Task: estimate the PBEsol result for ordered Sc0.5In0.5N (#12).
Answer: calculated band gap 1.45 eV

Q: What does HSE06 give for Pd5Au2Zn (#139)?
A: The calculated band gap is 0.00 eV.

Task: estimate the PBEsol result for vanadium disilicide (#70) (-1% biaxial strain in the (100) plane).
Answer: calculated band gap 0.00 eV
In the lab, unstrained VSi2 (P6222) shows a band gap of 0 eV (a metal, no gap).

Q: What does HSE06 give for ordered Hf0.5Zr1.5Se3 (#12)?
A: The calculated band gap is 0.00 eV.

Q: What does r2SCAN give for BaHgSe2 (#26)?
A: The calculated band gap is 1.19 eV.
Experimentally, it has a band gap of 1.56 eV (optical diffuse reflectance spectroscopy).

Task: estimate the DD-r2SCANH with spin-orbit coupling result for LiAlSn2F12 (R-3).
Answer: calculated band gap 10.76 eV

Q: What does B3LYP give for SrZrRhAl (#216)?
A: The calculated band gap is 1.33 eV.

Q: What does HSE06 give for Mn2F5 (#2)?
A: The calculated band gap is 2.91 eV.